Simulation summary

CdAl30SiSb32 (P-42m)
functional: r2SCAN+rVV10, at 300 K with vibrations
equilibrium volume at 300 K (r2SCAN + phonons): 29.45 A^3/atom

Al
functional: r2SCAN, at 300 K with vibrations
equilibrium volume at 300 K (r2SCAN + phonons): 16.21 A^3/atom
experiment: volume 16.60 Å³/atom (diffraction)

Sr4Dy2NiAl2O11 (C2/m)
functional: r2SCAN, at 300 K with vibrations
equilibrium volume at 300 K (r2SCAN + phonons): 12.67 A^3/atom

scrutinyite-type SnO2
functional: r2SCAN, at 300 K with vibrations
equilibrium volume at 300 K (r2SCAN + phonons): 11.96 A^3/atom
experiment: SnO2 (P42/mnm): volume 11.92 Å³/atom (diffraction)

ordered Rb1.5K0.5LiFeF6 (R3m)
functional: r2SCAN, at 300 K with vibrations
equilibrium volume at 300 K (r2SCAN + phonons): 14.49 A^3/atom

LaNi12 (I4/mmm)
functional: r2SCAN, at 300 K with vibrations
equilibrium volume at 300 K (r2SCAN + phonons): 12.39 A^3/atom